DFT results

TiPdGe (P-62m), (0001)-plane biaxial strain: +3.6%
functional: r2SCAN-L
volume: 16 Å3/atom
experiment: unstrained TiPdGe (P-62m): volume 15.52 Å³/atom (293 K, diffraction)